Calculated properties

Formula, Space group, Case, Functional, Calculated E_gap [eV], experimental value
monoclinic AlGeO3, C2/m, -, DFT-HSE06, 5.85, -
chalcopyrite copper aluminium diselenide, -, -, an optimally tuned hybrid with spin-orbit coupling, 2.56, "band gap = 2.74 eV (single crystal, 77 K, photoreflectance A exciton)"
trigonal In5AlN4As2, P3m1, -, MGGAC, 0.00, -
trigonal WMoS3Se, P3m1, under 4 GPa, r2SCAN+D3(BJ), 0.70, -
orthorhombic BaAg2SiSe2Te2, Fmm2, "+3% strain along the [001] axis, no transverse cell relaxation", DFT-r2SCAN, 0.88, -
orthorhombic Sr2Nb2O7 (strontium pyroniobate), Cmc21, -, PBE0, 5.00, band gap = 3.9 eV (layered perovskite)
monoclinic Ca3YMn4O12, Pm, -, DFT-HSE06, 0.00, -
MgMnO3 ilmenite, -, -, DFT-HSE06, 3.88, -
GaBi, P21/m, -, DFT-HSE06, 0.00, -
orthorhombic Ba2Au3Ge5, Ibam, -, DFT-r2SCAN, 0.00, -
trigonal TlCdRhI6, P312, -, DFT-HSE06, 1.94, -
CuInGe2N4, I-4, -, r2SCAN+rVV10, 0.00, -